Computed values

PtMn₄Ta (F4̄3m) by PBEsol → volume per atom 12 Å³ per atom
SrMnTiP₃O₁₂ (Cc) by r²SCAN+U → volume per atom 13 Å³ per atom
TaSeS (R3m), 2 + 2 superlattice by rev-vdW-DF2 → volume per atom 21 Å³ per atom
C₆H₄CdN₄S₂ (P2₁/m) by r²SCAN+rVV10 → volume per atom 14 Å³ per atom; vs measured: volume = 14.26 Å³/atom (293 K, diffraction)
Ir₉MnCr₂ (P1̄) by r2SCAN → volume per atom 14 Å³ per atom
SrZn2GeSi (I4mm) by r2SCAN → volume per atom 20 Å³ per atom
AsF₃ (P6₃), under 4 GPa pressure by LDA (remark: doubtful: it relaxed to a cell whose proportions differ from the given one's by over 8%) → volume per atom 12 Å³ per atom
Al₃In₃NP₅ (P3m1), under 3 GPa pressure by HISS → volume per atom 20 Å³ per atom
Y4MgNi (C2/c) by r2SCAN → volume per atom 28 Å³ per atom
MnTa₅ (P4/mmm) by r2SCAN → volume per atom 17 Å³ per atom
Ni₂AsTe₂ (P6₃/mmc) by r2SCAN → volume per atom 21 Å³ per atom
TaRh2Zn (Pmmm) by HSE06 → volume per atom 15 Å³ per atom
Rh6IrPt5 (Immm) by r2SCAN → volume per atom 14 Å³ per atom
Ir₂MnHf (Fm3̄m) by r2SCAN → volume per atom 16 Å³ per atom
Pt₃Zr₂Ca (P4/mmm) by AM05 → volume per atom 20 Å³ per atom
SnIn₂ZnP₄ (Fmm2) by PET-OMat-S (machine-learned potential) → volume per atom 25 Å³ per atom
ordered Ge₀.₅Si₀.₅O₂ (I4̄) by LDA → volume per atom 15 Å³ per atom
SrHf2CoP4 (Cmmm) by r2SCAN → volume per atom 18 Å³ per atom
Zn₄SeSPo₂ (I4̄), [110] axis strained uniaxially by +3% by PBEsol+D3 → volume per atom 25 Å³ per atom
Zn₄SrO₅ (C2/m) by MACE-MPA-0 (machine-learned potential) → volume per atom 12 Å³ per atom
Cu₄HfSc (P4/mmm) by AM05 → volume per atom 15 Å³ per atom
V₃CP (Cmcm) by r2SCAN → volume per atom 11 Å³ per atom
ordered Fe₃Ga₀.₅Al₀.₅ (P4/mmm) by r2SCAN → volume per atom 12 Å³ per atom
Cu₂Y₂GeSi (P6̄m2) by r2SCAN → volume per atom 19 Å³ per atom
Ga₅YLa₄ (P4/mmm) by r2SCAN → volume per atom 26 Å³ per atom
CoFeCaC₂ (I4̄m2) by MACE-MPA-0 (machine-learned potential) → volume per atom 12 Å³ per atom
HfTe2 (R-3m) by rVV10 → volume per atom 32 Å³ per atom
K4TiMn2As4 (I-42m) by r²SCAN+rVV10 → volume per atom 27 Å³ per atom
CoGa2 (P4/mmm) by PBEsol → volume per atom 14 Å³ per atom
TaTiAlC (P6₃/mmc), randomly substituted solid solution by r2SCAN → volume per atom 14 Å³ per atom
PdV₂C (R3m) by r²SCAN-L → volume per atom 12 Å³ per atom
C₂H₆Zn (P2₁/c), under 2 GPa pressure by HSE06+D3 → volume per atom 8 Å³ per atom